First-principles data

## Ba6Lu2W3O18 (space group R-3m)
r²SCAN results
electronic permittivity: 4.42
ionic permittivity: 25.5
refractive index: 2.10
birefringence: 0.053
reflectance below the gap: 0.126
electronic polarisability: 53.7 Å³ per formula unit

## Ca2(Se2O5)(SeO3) (space group P-1), Li in an interstitial position, defect formation energy minimized over growth conditions
r2SCAN with HSE06 band edges results
remark: further charges may be stable
formation energy with Fermi level at valence band top (charge +1): -1.26 eV
formation energy with Fermi level at valence band top (charge 0): 1.54 eV

## SrMgZnGa2 (space group I-4m2), +0.75% isotropic strain within the (110) plane
HSE results
remark: without LO-TO splitting
top optical phonon: 235 cm-1

## Sc2Ge2O7 (space group C2/c)
r²SCAN results
remark: doubtful
mean electron mass: 0.56 m_e

## MgH2P2O7 (space group C2/c)
r²SCAN results
mean electron mass: 0.50 m_e

## BaAu2GeTe2Se2 (space group C2)
r2SCAN+rVV10 shifted to the HSE06 gap results
refractive index at 589 nm (along b): 3.15
refractive index at 589 nm (nearly perpendicular to the ab plane): 3.22
refractive index at 589 nm (at 5° from a): 3.52

## MgPt12In3 (space group P4/mmm)
r²SCAN results
plasma frequency: 4.47 eV
rms Fermi velocity: 3.93 ×10⁵ m/s
resistivity times mean free path: 10.7 ×10⁻¹⁶ Ω m²
lowest plasma frequency: 3.82 eV
highest plasma frequency: 4.77 eV
resistivity times mean free path along best axis: 9.38 ×10⁻¹⁶ Ω m²

## Ca5SnTe6 (space group C2/m)
r2SCAN+rVV10 shifted to the HSE06 gap results
calculated onset above band gap: 0.58 eV
onset of direct absorption at 10 per μm: 3.24 eV
direct absorption at 589 nm: 0.00 per μm
efficiency of an ideal solar cell 0.5 μm thick by direct absorption: 5.3 %

## Ag2GeTe3 (space group Cc)
r2SCAN with spin–orbit coupling results
remark: The undoped crystal's own electrons and holes change the coefficient by 10 μV/K or more up to 10¹⁹ per cm³ at 300 K, up to 10¹⁹ at 600 K and up to 10²⁰ at 900 K, and the second set's often at heavier doping and lower temperature too. Those values, of which some even have their sign reversed, hang on the gap, and on giving electrons and holes the same relaxation time. r2SCAN usually makes a gap too narrow. HSE06 gives these bands a gap of 0.27 eV
undoped Seebeck coefficient (300 K): -78 μV/K
undoped Seebeck coefficient (600 K): -50 μV/K
undoped Seebeck coefficient (900 K): -23 μV/K

## Y2Rh4Ga3 (space group Cmce)
r²SCAN results
energy of formation: -0.9 eV/atom

## Mg5Ga4Sn (space group P4/mmm)
r²SCAN results
electrons per atom (filled shells, Ga 4s): 1.5
band centre from the Fermi level (filled shells, Ga 4s): -5.99 eV
electrons per atom (filled shells, Ga 4p): 2.8
band centre from the Fermi level (filled shells, Ga 4p): -3.02 eV
electrons per atom (filled shells, Sn 5s): 1.7
band centre from the Fermi level (filled shells, Sn 5s): -7.28 eV

## Li3LaAs2 (space group P-3m1), at 600 K
r²SCAN results
cubic forces at classical thermal displacements percent of harmonic: 26
four phonon percent of heat carrying phonons scattering: 23
tunnelling percent of conductivity: 15

## epsilon-GaSe
r2SCAN and r2SCAN+rVV10 results
static permittivity: 9
experiment: static permittivity 9.54 (ε, in the basal plane, infrared reflectivity)

## RbBaMnS4 (space group P21/m)
r2SCAN+rVV10 results
site moments (Mn): 1.85 μB

## Na3Ca(BO3)2 (space group P-3m1)
HSE results
sizes of the largest moments within atomic spheres (O): 0.12 μB

## C8H18Cl2N2O2Zn (space group P-1)
r2SCAN+rVV10 results
hole mass (at 15° from [01−1]): 5.8 m_e
hole mass (at 20° from [111]): 27 m_e
hole mass (at 14° from [1−10]): 34 m_e

## YTa2B6 (space group P6/mmm)
r²SCAN results
energy of formation: -0.7 eV/atom

## W2Nb3C5 (space group P-6m2)
OFR2 results
density of states within about 0.2 eV of the Fermi level: 0.548 states/eV per atom

## La2Tc2Cl (space group P6_3/mmc)
r2SCAN+rVV10 results
field gradient Vzz (La): 1.69 ×10²¹ V/m²
field gradient's asymmetry (La): 0.00
quadrupole coupling size (La): 8.41 MHz
highest NQR line (La): 1.80 MHz
field gradient Vzz (Tc): -4.06 ×10²¹ V/m²
field gradient's asymmetry (Tc): 0.00

## Ag5BiF8 (space group I-4m2)
r²SCAN results
remark: signs depend on the cell's orientation
Pockels coefficient (r51): 0.56 pm/V
Pockels coefficient (r13): -0.13 pm/V

## Ni2Ge3O8 (space group P21/c)
r2SCAN+U results
volume: 11 Å³/atom

## ordered AgInSe1.5S0.5 (space group C2)
r2SCAN+rVV10 results
elastic constant (C11): 60.8 GPa
elastic constant (C12): 39.8 GPa
elastic constant (C13): 21.9 GPa
elastic constant (C22): 60.6 GPa
elastic constant (C23): 34.5 GPa
elastic constant (C33): 41.2 GPa

## YAgTeSe (space group Cmm2)
r2SCAN+rVV10 results
bulk modulus: 54 GPa

## CaF2 (space group Fm-3m)
PBE0 results
static permittivity: 8
experiment: static permittivity 6.81 (fluorite)

## Eu2Cd2As3 (space group C2/m)
r2SCAN+rVV10 results
resistivity times mean free path along worst axis: 352 ×10⁻¹⁶ Ω m²
spin polarisation of current: 35 %

## Sr8RhAg2 (space group C2/m)
r2SCAN+rVV10 results
nearest neighbours (Ag–Ag): 2.86 Å
nearest neighbours (Sr–Rh): 2.87 Å
nearest neighbours (Sr–Ag): 3.19 Å

## TaPt3 (space group P2_1/m)
revTPSS results
volume: 15 Å³/atom
experiment: volume 15.35 Å³/atom (diffraction)

## Ag4HgGe2S7 (space group Cc), Hg-on-Ag antisite defect, 4a site, fractional coordinates 0.06, 0.28, 0.36, growth limit where the defect forms most readily
r2SCAN with HSE06 band edges results
formation energy with Fermi level at valence band top (charge +1): -0.80 eV
formation energy with Fermi level at valence band top (charge 0): 0.81 eV

## aluminum fluoride (11-20)/nickel monoaluminide (110)
r2SCAN+rVV10 results
remark: this method missed its lab check
electronic permittivity of the film along the normal: 1.98

## NiCr2O4 (space group Ima2)
r2SCAN+U results
isochoric specific heat at 298 K: 0.559 J/(g K)

## cadmium cyanamide (01-12)/bismuth selenide (0001)
r2SCAN+rVV10 results
work of separation: 0.39 J/m²
shortest distance across: 2.97 Å
interface dipole: 0.28 eV

## InOF (space group P4_12_12)
r²SCAN results
energy of formation: -2.2 eV/atom